{"formula": "scheelite-type LiScF4", "xc": "r2SCAN", "C_V at 50 K [J/(mol K)]": 12.6, "C_V at 100 K [J/(mol K)]": 45.0, "C_V at 200 K [J/(mol K)]": 97.2, "C_V at 298 K [J/(mol K)]": 120.6, "C_V at 600 K [J/(mol K)]": 141.6, "C_V at 1000 K [J/(mol K)]": 146.4}
{"formula": "Mn5Ga2Si", "sg": "No. 139", "xc": "r2SCAN", "energy above the convex hull [meV atom⁻¹]": 48, "atomization energy per atom [eV per atom]": 3.53, "electronic density of states at the Fermi level N(E_F) [per eV per atom]": 0.44, "unrenormalized Sommerfeld coefficient γ_0 [mJ/(mol K²)]": 8.32, "volumetric mass density [g/cc]": 7.17}
{"formula": "Ca4RhN", "sg": "No. 15", "xc": "r2SCAN", "energy above the convex hull [meV atom⁻¹]": 102, "atomization energy per atom [eV per atom]": 3.61, "electronic density of states at the Fermi level N(E_F) [per eV per atom]": 0.41, "unrenormalized Sommerfeld coefficient γ_0 [mJ/(mol K²)]": 5.82, "volumetric mass density [g/cc]": 3.17}
{"formula": "T′-Nd2CuO4", "xc": "r2SCAN", "C_V at 50 K [J/(mol K)]": 25.2, "C_V at 100 K [J/(mol K)]": 67.2, "C_V at 200 K [J/(mol K)]": 121.1, "C_V at 298 K [J/(mol K)]": 145.6, "C_V at 600 K [J/(mol K)]": 165.9, "C_V at 1000 K [J/(mol K)]": 171.5}
{"formula": "Sr3Ni2In3", "sg": "No. 63", "xc": "r2SCAN", "energy above the convex hull [meV atom⁻¹]": 89, "atomization energy per atom [eV per atom]": 3.07, "electronic density of states at the Fermi level N(E_F) [per eV per atom]": 0.52, "unrenormalized Sommerfeld coefficient γ_0 [mJ/(mol K²)]": 9.84, "volumetric mass density [g/cc]": 5.59}
{"formula": "melt-quenched amorphous SiO2-ZrO2-Al2O3 (molar ratio 74.6:17.3:8.1)", "xc": "r2SCAN+rVV10", "remark": "a learned potential made the glass", "vibrational entropy at 300 K [k_B per atom]": 1.82, "zero point energy E_ZP [meV atom⁻¹]": 96.7}
{"formula": "LaPtZn4", "sg": "Pmma", "xc": "r2SCAN", "energy above the convex hull [meV atom⁻¹]": 89, "atomization energy per atom [eV per atom]": 3.09, "electronic density of states at the Fermi level N(E_F) [per eV per atom]": 0.53, "unrenormalized Sommerfeld coefficient γ_0 [mJ/(mol K²)]": 7.50, "volumetric mass density [g/cc]": 8.72, "E_form (SOC) [eV per atom]": -0.497}
{"formula": "TiPdSi", "sg": "No. 62", "case": "(010) surface plane, 7.5 Å thick film", "xc": "PBEsol+DMFT", "electronic specific heat coefficient [mJ/(mol K²)]": 5.376}
{"formula": "InGa12Al6", "sg": "No. 166", "xc": "r2SCAN", "energy above the convex hull [meV atom⁻¹]": 82, "atomization energy per atom [eV per atom]": 2.97, "electronic density of states at the Fermi level N(E_F) [per eV per atom]": 0.34, "unrenormalized Sommerfeld coefficient γ_0 [mJ/(mol K²)]": 15.4, "volumetric mass density [g/cc]": 5.25}
{"formula": "Re4OsC", "sg": "Pmm2", "xc": "r2SCAN, quasi-harmonic to first order, at constant pressure, with the electrons' part, if any", "C_P (r²SCAN, T = 300 K) [J/(mol K)]": 133.8}
{"formula": "NbW4", "sg": "I4/m", "xc": "PBEsol+DMFT", "electronic specific heat coefficient [mJ/(mol K²)]": 4.590}
{"formula": "Li2Cu3(SeO3)2(SeO4)2", "sg": "No. 15", "xc": "r2SCAN", "vibrational entropy at 50 K [J/(mol K)]": 41, "vibrational entropy at 100 K [J/(mol K)]": 133, "vibrational entropy at 200 K [J/(mol K)]": 317, "vibrational entropy at 298 K [J/(mol K)]": 472, "vibrational entropy at 600 K [J/(mol K)]": 807, "vibrational entropy at 1000 K [J/(mol K)]": 1083}
{"formula": "Sc2CO", "sg": "No. 166", "xc": "r2SCAN", "C_V at 50 K [J/(mol K)]": 4.0, "C_V at 100 K [J/(mol K)]": 24.8, "C_V at 200 K [J/(mol K)]": 60.4, "C_V at 298 K [J/(mol K)]": 77.6, "C_V at 600 K [J/(mol K)]": 93.2, "C_V at 1000 K [J/(mol K)]": 97.2}
{"formula": "Pd7Cu4Au", "sg": "P-3m1", "xc": "r2SCAN", "energy above the convex hull [meV atom⁻¹]": 58, "atomization energy per atom [eV per atom]": 4.02, "electronic density of states at the Fermi level N(E_F) [per eV per atom]": 0.69, "unrenormalized Sommerfeld coefficient γ_0 [mJ/(mol K²)]": 19.7, "volumetric mass density [g/cc]": 11.67, "E_form (SOC) [eV per atom]": -0.046}
{"formula": "VCo5Ni6", "sg": "No. 71", "xc": "r2SCAN", "energy above the convex hull [meV atom⁻¹]": 49, "atomization energy per atom [eV per atom]": 4.73, "electronic density of states at the Fermi level N(E_F) [per eV per atom]": 0.68, "unrenormalized Sommerfeld coefficient γ_0 [mJ/(mol K²)]": 19.3, "volumetric mass density [g/cc]": 8.95}
{"formula": "ScRhAu2", "sg": "No. 123", "xc": "PBEsol+DMFT", "electronic specific heat coefficient [mJ/(mol K²)]": 1.852}
{"formula": "Ag8Zn3Ga2", "sg": "No. 12", "xc": "r2SCAN", "energy above the convex hull [meV atom⁻¹]": 81, "atomization energy per atom [eV per atom]": 2.50, "electronic density of states at the Fermi level N(E_F) [per eV per atom]": 0.26, "unrenormalized Sommerfeld coefficient γ_0 [mJ/(mol K²)]": 8.1, "volumetric mass density [g/cc]": 8.81}
{"formula": "YCu6O8", "sg": "No. 225", "xc": "r2SCAN", "energy above the convex hull [meV atom⁻¹]": 57, "atomization energy per atom [eV per atom]": 4.59, "electronic density of states at the Fermi level N(E_F) [per eV per atom]": 0.09, "unrenormalized Sommerfeld coefficient γ_0 [mJ/(mol K²)]": 3.0, "volumetric mass density [g/cc]": 5.06}
{"formula": "TaRuRhAl", "sg": "No. 216", "xc": "r2SCAN", "energy above the convex hull [meV atom⁻¹]": 100, "atomization energy per atom [eV per atom]": 6.57, "electronic density of states at the Fermi level N(E_F) [per eV per atom]": 0.60, "unrenormalized Sommerfeld coefficient γ_0 [mJ/(mol K²)]": 5.68, "volumetric mass density [g/cc]": 11.62, "E_form (SOC) [eV per atom]": -0.752}
{"formula": "AgIr3O9", "sg": "No. 11", "xc": "r2SCAN", "energy above the convex hull [meV atom⁻¹]": 95, "atomization energy per atom [eV per atom]": 4.43, "electronic density of states at the Fermi level N(E_F) [per eV per atom]": 0.56, "unrenormalized Sommerfeld coefficient γ_0 [mJ/(mol K²)]": 17.2, "volumetric mass density [g/cc]": 9.18, "E_form (SOC) [eV per atom]": -0.629}
{"formula": "thortveitite-type In2Si2O7", "xc": "r2SCAN", "mean linear thermal expansivity at 300 K [10⁻⁶/K]": 2.262, "heat-capacity-weighted average of the mode Grüneisen parameters at 300 K": 0.490, "C_p at 300 K [J/(mol K)]": 186.0, "entropy at 298.15 K [J/(mol K)]": 181.8}
{"formula": "BaIrBi2", "sg": "No. 63", "xc": "r2SCAN+rVV10", "energy above the convex hull [meV atom⁻¹]": 93, "atomization energy per atom [eV per atom]": 4.25, "electronic density of states at the Fermi level N(E_F) [per eV per atom]": 0.46, "unrenormalized Sommerfeld coefficient γ_0 [mJ/(mol K²)]": 4.40, "volumetric mass density [g/cc]": 10.45, "E_form (SOC) [eV per atom]": -0.476}
{"formula": "lutetium aluminum garnet (Lu3Al5O12)", "xc": "r2SCAN", "volume V at T = 300 K [A^3/atom]": 10.64, "density at 300 K [g/cc]": 6.65, "static bulk modulus [GPa]": 194, "B(0 K) [GPa]": 189, "B(300 K) [GPa]": 187, "heat capacity C_p at 300 K [J/(mol K)]": 352, "observed": "density = 6.67 g/cm³ (garnet), bulk modulus = 189 GPa (single crystal, from single-crystal elastic constants), heat capacity = 350 J/(mol K) (garnet)"}
{"formula": "GaY2Ag", "sg": "No. 225", "xc": "r2SCAN", "lowest ω_opt(Γ) (< 0 if imaginary) [cm^-1]": 77.05, "mean linear thermal expansivity at 300 K [10⁻⁶/K]": 11.75, "heat-capacity-weighted average of the mode Grüneisen parameters at 300 K": 1.465, "C_p at 300 K [J/(mol K)]": 100.28, "entropy at 298.15 K [J/(mol K)]": 177.16}
{"formula": "Ba4Pd2Al3", "sg": "No. 12", "xc": "r2SCAN", "energy above the convex hull [meV atom⁻¹]": 56, "atomization energy per atom [eV per atom]": 3.46, "electronic density of states at the Fermi level N(E_F) [per eV per atom]": 0.61, "unrenormalized Sommerfeld coefficient γ_0 [mJ/(mol K²)]": 12.87, "volumetric mass density [g/cc]": 4.95}
{"formula": "Pd3Zn2In2", "sg": "No. 12", "xc": "r2SCAN", "energy above the convex hull [meV atom⁻¹]": 82, "atomization energy per atom [eV per atom]": 3.34, "electronic density of states at the Fermi level N(E_F) [per eV per atom]": 0.32, "unrenormalized Sommerfeld coefficient γ_0 [mJ/(mol K²)]": 5.25, "volumetric mass density [g/cc]": 9.76}
{"formula": "NiMoAs2", "sg": "No. 194", "xc": "PBEsol+DMFT", "electronic specific heat coefficient [mJ/(mol K²)]": 3.488}
{"formula": "NiCu", "sg": "No. 194", "case": "(10-10) surface plane, 8.6 Å thick film", "xc": "PBEsol+DMFT", "electronic specific heat coefficient [mJ/(mol K²)]": 13.552}
{"formula": "ordered Ni7Ga0.5Al0.5", "sg": "No. 123", "xc": "r2SCAN", "energy above the convex hull [meV atom⁻¹]": 23, "atomization energy per atom [eV per atom]": 4.63, "electronic density of states at the Fermi level N(E_F) [per eV per atom]": 1.08, "unrenormalized Sommerfeld coefficient γ_0 [mJ/(mol K²)]": 20.40, "volumetric mass density [g/cc]": 8.83}
{"formula": "RuCoNi2", "sg": "No. 166", "xc": "PBEsol+DMFT", "electronic specific heat coefficient [mJ/(mol K²)]": 47.36}
{"formula": "Ag2AuSn2", "sg": "P-1", "xc": "r2SCAN", "energy above the convex hull [meV atom⁻¹]": 79, "atomization energy per atom [eV per atom]": 3.12, "electronic density of states at the Fermi level N(E_F) [per eV per atom]": 0.31, "unrenormalized Sommerfeld coefficient γ_0 [mJ/(mol K²)]": 3.70, "volumetric mass density [g/cc]": 9.77, "E_form (SOC) [eV per atom]": 0.022}
{"formula": "VTe2", "sg": "P-3m1", "xc": "PBEsol+DMFT", "electronic specific heat coefficient [mJ/(mol K²)]": 21.330}